First-principles data

At the r2SCAN+rVV10 level, Cmcm ScGe2(010) on Fm-3m SnTe(110) shows a shortest interatomic distance across the interface of 2.84 Å and an interface dipole potential step ΔV of -1.48 eV.

At the GGA-PBEsol level, Sr2Cu3O5 (Cmmm) shows a volume per atom of 12.9 Å³ per atom.

According to r2SCAN+rVV10 with HSE06 band edges, RuAl(110) on LaOBr(001) (matlockite structure) has an n-type Schottky barrier height of 1.45 eV.

At the r2SCAN+rVV10 level, ordered Ga0.75Al0.25Sb (P-43m) shows a max. phonon frequency of 324 cm⁻¹, a frequency of the uppermost LO branch as q → 0 of 324 cm⁻¹, a mean phonon frequency of 161 cm⁻¹, a Debye temperature from the first moment of the phonon density of states of 308 K, a largest phonon band gap of 80 cm⁻¹ and a vibrational zero-point energy of 29.9 meV per atom.

At the r²SCAN level, SrRhPdSb2 (P4/nmm) shows a real relative permittivity (n² − k²) at 633 nm of -5.8 and an optical dielectric constant (imaginary part, 633 nm) of 6.4.

According to r²SCAN, Sr8NiMn2N8 (C2/m) has a mean Bader atomic volume of strontium of 19.0 Å3, a mean Bader atomic volume of nickel of 26.4 Å3, a mean Bader atomic volume of manganese of 15.0 Å3 and a mean Bader atomic volume of nitrogen of 18.5 Å3.

At the r2SCAN+rVV10 level, Tl4MgBr6 (P4/mnc) shows an average net Bader charge per Tl atom of 0.67 e, an average net Bader charge per Mg atom of 1.71 e and an average net Bader charge per Br atom of -0.73 e.

At the r2SCAN+rVV10 level, MgBeTeS (R3m) shows a net spin moment of 0.00 μB per atom.

At the r2SCAN+rVV10 level, Rb2KTlBr4 (P2/m) shows a hull distance of 13 meV per atom, an energy of cohesion of 3.07 eV per atom, a mass density of 4.04 g/cm³ and a heat of formation with spin-orbit effects included of -1.690 eV per atom.

At the r²SCAN level, ordered Rb0.5K0.5PF4 (C2) (remark: without LO-TO splitting) shows a highest-frequency Γ mode without LO–TO splitting of 787 cm⁻¹.

According to r²SCAN, Sr2Pt4As2P (I-4m2) has a real relative permittivity (n² − k²) at 633 nm of 0.53 and an optical dielectric constant (imaginary part, 633 nm) of 16.

According to r2SCAN with HSE06 band edges, C incorporated on the Si sublattice (CSi) in Ru2HfSi (Fm-3m) (defect formation energy minimized over growth conditions) (remark: further charges may be stable) has a defect formation enthalpy with the Fermi energy at midgap of 4.18 eV.

According to r2SCAN+rVV10, the (110) surface of NbPd3Zn2 (P4/mmm) (4.0 Å film) has a calculated energy band gap of 0.00 eV.

According to r²SCAN, Pt2NiIn (Cmcm) has a volume per atom of 15.3 Å³ per atom.

At the PET-OMat-S+D3(BJ) (machine-learned potential) level, Sb2O3 (P2_1/m) (pressurized to 2 GPa) shows a volume per atom of 16.1 Å³ per atom. As measured, Sb2O3 (Fd-3m) at ambient pressure has a volume of 17.10 Å³/atom (diffraction).

According to r²SCAN, PdSc2NpO8 (Cmmm) has a net spin moment of 0.00 μB per atom.

According to r2SCAN+U+rVV10, MgMn3I8 (R-3m) has an in-plane electron effective mass m*_ab of 0.96 mₑ.

According to HSE, Nb incorporated on the W sublattice (NbW) in double perovskite Sr2CaWO6 (P2_1/c) has a charge-state transition level (+/-) referenced to the VBM of 1.24 eV and a charge-state transition level (+/-) under the CBM of 3.39 eV.

At the PBEsol+DMFT level, a nanosheet of MoTe2 shows a largest paramagnetic-state d-shell local moment at long times of 0.055 Bohr magnetons, a largest instantaneous d-electron local moment of 1.755 Bohr magnetons and a quasiparticle mass enhancement of 1.075.

According to rev-vdW-DF2, the (100) face of Ir3CuZn4 (I4/mmm) (film thickness 10.5 Å) (remark: doubtful: it includes the strain energy of another functional's geometry) has a specific surface energy of 1.85 J m⁻².

According to r²SCAN, Ca4Bi6O13 (Amm2) (remark: signs depend on the cell's orientation) has an ionic contribution to the Pockels coefficient r51 of -5.96 pm/V, an ionic contribution to the Pockels coefficient r23 of -0.39 pm/V, an ionic contribution to the Pockels coefficient r33 of -0.77 pm/V, an ionic contribution to the Pockels coefficient r42 of 1.74 pm/V and an ionic contribution to the Pockels coefficient r13 of -0.31 pm/V.

At the HSE level, Sn2AsP (Amm2) shows a calculated energy band gap of 0.00 eV.

According to r²SCAN, K2MgHfS4 (P2/m) has an electron effective mass of 0.61 mₑ.

At the r²SCAN level, Ru2SbAs3 (Pm) (remark: signs depend on the cell's orientation) shows a piezo constant e31 of 0.07 C/m2, a piezo constant e32 of -0.10 C/m2, a piezo constant e33 of -0.18 C/m2 and a piezo constant e35 of -0.01 C/m2.